r2SCAN with spin–orbit coupling predicts that HfZr<sub>2</sub>N<sub>4</sub> (space group Cmcm, no. 63) (remark: The undoped crystal's own electrons and holes change the coefficient by 10 μV/K or more up to 10¹⁸ per cm³ at 300 K, up to 10¹⁹ at 600 K and up to 10²⁰ at 900 K, and the second set's often at heavier doping and lower temperature too. Those values, of which some even have their sign reversed, hang on the gap, and on giving electrons and holes the same relaxation time. r2SCAN usually makes a gap too narrow. HSE06 gives these bands a gap of 0.71 eV) has an undoped a-axis Seebeck coefficient at 300 K of -475 μV/K, an undoped a-axis Seebeck coefficient at 600 K of -308 μV/K, an undoped a-axis Seebeck coefficient at 900 K of -240 μV/K, a thermopower S (undoped, b direction, 300 K) of -373 μV/K, a thermopower S (undoped, b direction, 600 K) of -203 μV/K and a thermopower S (undoped, b direction, 900 K) of -143 μV/K.

r²SCAN gives UB2C (space group Pmma) a net spin moment of 0.00 μB per atom.

r²SCAN gives Np(SeO<sub>3</sub>)<sub>2</sub> (space group P2<sub>1</sub>/c, no. 14) a DOS effective mass m<sub>d</sub>* of the conduction band of 6.4 m₀, a conduction band effective density of states N<sub>c</sub> at 300 K of 4e+20 per cm³, a separation between the lowest conduction band and the next one of the same spin of 0.00 eV, an energy separation to the opposite-spin conduction band minimum of 0.89 eV, a m<sub>h</sub>* of 14 m₀ and a hole density-of-states effective mass of 7.4 m₀.

r²SCAN gives spinel MgSc<sub>2</sub>Se<sub>4</sub> a highest longitudinal-optic (LO) polar mode frequency of 320 cm-1.

HSE predicts that Rb3KBa4Ti4Nb4O24 (space group R3m) has a computed band gap E<sub>g</sub> of 3.87 eV.

r²SCAN predicts that Fe<sub>6</sub>CoSi (space group P4/mmm, no. 123) has an interband ε<sub>2</sub> at 0.5 eV of 53, an interband ε<sub>2</sub> at 0.75 eV of 36, an interband ε<sub>2</sub> at 1 eV of 43, an interband ε<sub>2</sub> at 1.25 eV of 40, an interband ε<sub>2</sub> at 1.5 eV of 24 and an interband ε<sub>2</sub> at 2 eV of 21.

r²SCAN predicts that Ti<sub>4</sub>VZn (space group C2/m, no. 12) has a Bader partial charge averaged over Ti sites of 0.48 e, a Bader partial charge averaged over V sites of -0.65 e and a Bader partial charge averaged over Zn sites of -1.26 e.

r²SCAN predicts that Tl<sub>3</sub>HoAs<sub>2</sub>O<sub>6</sub> (space group P-3m1, no. 164) has a nearest-neighbour As–O distance of 1.77 Å, a nearest-neighbour Ho–O distance of 2.24 Å and a nearest-neighbour Tl–O distance of 2.96 Å.

r²SCAN gives TiMnGe (space group P-62m, no. 189) a net spin moment of 0.86 μB per atom.

r2SCAN+rVV10 gives CsTmZnTe<sub>3</sub> (space group Cmcm, no. 63) a formation energy of -1.29 eV/atom.

r2SCAN+U shifted to the HSE06 gap gives BaFe(BO<sub>3</sub>)<sub>2</sub> (space group P-1, no. 2) a photon energy hν at the 10 per micron onset of direct absorption of 1.60 eV and an ideal PCE at 0.5 μm absorber thickness (direct transitions only) of 28.9 %.

Measurements on BN (hexagonal (h-BN), P63/mmc) at ambient pressure find a hole mobility of 20 cm²/(V s). Measurements on BN (hexagonal, P63/mmc) at ambient pressure find an electron mobility of 50 cm²/(V s). PBEsol on HSE06 bands with spin–orbit coupling gives h-BN (under 6 GPa pressure) an electron mobility (directional average, 300 K) of 26.63 cm2/V·s, a 300 K electron mobility parallel to the basal plane of 37.46 cm2/V·s, a μ<sub>e</sub> along c at 300 K of 4.977 cm2/V·s, a direction-averaged hole drift mobility at 300 K of 129.9 cm2/V·s, a μ<sub>h</sub>,ab (300 K) of 166.7 cm2/V·s and a μ<sub>h</sub> along c at 300 K of 56.51 cm2/V·s.

r2SCAN+U gives MnVO<sub>4</sub> (space group Pc, no. 7) a valence band edge splitting ΔE<sub>v</sub> between spin channels of 1.25 eV and a conduction band edge splitting ΔE<sub>c</sub> between spin channels of 0.75 eV.

vdW-DF-cx predicts that V2MoSe6 (space group P63/mmc) (remark: the magnetic order is undecided) has a max. atomic moment of 0.48 μ_B, a saturation magnetic polarisation J<sub>s</sub> of 0.07 T, a magnitude of the spin polarisation of the Fermi-level density of states of 5 % and an energy change from FM to the most stable non-FM ordering of 0.0 meV per magnetic atom.

HSE gives GaGeAs (space group R-3m) a computed band gap E<sub>g</sub> of 0.70 eV.

HSE06 with r2SCAN's spin-orbit shift predicts that an In2Se3-tet/MoSe<sub>2</sub> heterobilayer has a computed band gap E<sub>g</sub> of the bottom layer of 1.795 eV and a computed band gap E<sub>g</sub> of the top layer of 1.504 eV.

r2SCAN+rVV10 predicts that Fm-3m Co<sub>2</sub>MnGe(100)/P4/nmm LaCuOSe(102) (remark: this method failed a lab check: work of separation) has a W<sub>sep</sub> of 1.68 J/m2.

PBEsol+DMFT gives NiRhPdGa (space group F-43m) a largest persistent d-electron local moment in the paramagnet of 0.713 μ_B and a largest instantaneous d-shell moment m<sub>inst</sub> of 1.164 μ_B.

r2SCAN+U+rVV10 gives CsNiRhBr<sub>6</sub> (space group P312, no. 149) an absolute value of the nuclear quadrupole coupling constant of bromine of 244 MHz and a highest NQR transition frequency for Br of 138 MHz.

r²SCAN predicts that Ba<sub>2</sub>NdRuO<sub>6</sub> (space group C2/m, no. 12) (for T = 300 K) has a lattice contribution to the thermal conductivity along a within one grain of size 100 nm of 1.9 W/m-K, a phonon thermal conductivity in the b direction inside one 100 nm grain of 1.9 W/m-K and a lattice thermal conductivity along the c axis within a single 100 nm grain of 2.0 W/m-K.

r²SCAN predicts that Li3PS4 (space group Pmn21) has an rms displacement of S along the a axis at 298 K of 0.127 Å, an rms vibrational amplitude of S in the b direction at 298 K of 0.130 Å and a u<sub>rms</sub> of S along c at 298 K of 0.130 Å.

r2SCAN with HSE06 band edges predicts that S substituting for O (S<sub>O</sub>) in V<sub>2</sub>O<sub>3</sub>(SeO<sub>4</sub>)<sub>2</sub> (space group C2/c, no. 15) (8f site at (0.1, 0.11, 0.62), in equilibrium with the host's decomposition products) (remark: further charges may be stable) has an energy of formation for net charge +1 with the electron chemical potential at the VBM of 3.48 eV and an energy of formation for net charge 0 with the electron chemical potential at the VBM of 5.23 eV.

r2SCAN+U shifted to the HSE06 gap gives CaAgCrCl<sub>6</sub> (space group P-31c, no. 163) a photon energy hν at the 1 per micron onset of direct absorption of 3.41 eV, a computed absorption edge offset above E<sub>g</sub> of 0.16 eV, a photon energy hν at the 10 per micron onset of direct absorption of 3.47 eV, an optical absorption coefficient for vertical transitions at a wavelength of 589 nm of 0.00 per μm and an ideal PCE at 0.5 μm absorber thickness (direct transitions only) of 1.7 %.

r²SCAN gives ScWMo<sub>4</sub> (space group C2/m, no. 12) a C46 of 2.3 GPa.

r2SCAN+rVV10 predicts that C<sub>7</sub>H<sub>7</sub>ClCuNO<sub>2</sub> (space group P2<sub>1</sub>/c, no. 14) has a nearest-neighbour H–O distance of 1.02 Å, a nearest-neighbour H–C distance of 1.08 Å, a nearest-neighbour C–O distance of 1.23 Å, a nearest-neighbour N–C distance of 1.34 Å, a distance between nearest carbon atoms of 1.38 Å and a nearest-neighbour N–Cu distance of 1.98 Å.

Experiment gives ScN (Fm-3m) an electronic permittivity of 8.3 (film, spectroscopic ellipsometry) and a refractive index of 2.46. r2SCAN+D3(BJ)-ATM gives zinc-blende ScN (space group F-43m) a relative permittivity ε<sub>r</sub> (electronic contribution, averaged over directions) of 6.062, an isotropically averaged refractive index n(λ → ∞) of 2.462 and a Δn (n<sub>e</sub> − n<sub>o</sub>) of 0.000.

r²SCAN predicts that K4LiSn2N3 (space group P21) has a crystal density of 2.71 g/cc, an E<sub>hull</sub> (compound itself excluded from the hull) of 43 meV per atom and a cohesive energy of the solid of 2.84 eV/atom.

r2SCAN+rVV10 gives Cmcm Pd3S(111) on P63/mmc Ti2GaN(0001) a W<sub>sep</sub> of 4.70 J/m2, a minimum atom–atom distance between film and substrate of 2.47 Å and a work function of the film minus that of the substrate of -0.19 eV.

HISS predicts that PbCdSn<sub>2</sub>Se<sub>4</sub> (space group P2/m, no. 10) has a cell volume per atom of 26.5 Å³/atom.

r²SCAN gives CoCrN<sub>2</sub> (space group I-42d, no. 122) a saturation magnetic polarisation J<sub>s</sub> of 0.28 T and a spin polarisation P(E<sub>F</sub>) of -9 %.

r2SCAN and HSE06 predicts that CuMg<sub>2</sub>TeO<sub>6</sub> (space group P1, no. 1) has a clamped-ion dielectric permittivity ε(∞) of 3.67, an ionic dielectric constant of 6.59, an optical index n of 1.92, a birefringence Δn of 0.087, a normal-incidence reflectivity from ε<sub>∞</sub> of 0.099 and an electronic dipole polarizability of 12.0 Å³ per formula unit.

r2SCAN with spin–orbit coupling predicts that LiScMo<sub>2</sub>O<sub>8</sub> (space group P-3m1, no. 164) has a r2SCAN+SOC band gap of 4.10 eV.